Compound  Symmetry  System  Theory  Mean atomic volume [Å³/atom]  observed
monoclinic NbW2Te3  No. 11  -  r2SCAN+rVV10  27  -
cubic elemental potassium (K)  No. 229  -  r²SCAN  76  volume = 75.62 Å³/atom (diffraction)
fcc gold  -  -1.5% biaxial strain in the (110) plane  EAM (force field)  17  unstrained Au (Fm-3m): volume = 16.88 Å³/atom (293 K, diffraction)
hexagonal GdMgAu2  No. 194  -  GGA-PBE  22  -
orthorhombic ordered Sn0.25Si0.75  No. 42  +0.5% biaxial strain in the (001) plane  LDA  25  -
tetragonal K3PdH5  No. 127  -  r²SCAN  17  volume = 17.83 Å³/atom (diffraction)
triclinic Li8MgNp2O12  No. 2  -  r²SCAN  10  -
tetragonal Ti2Li  No. 139  -  GGA-PBE  18  -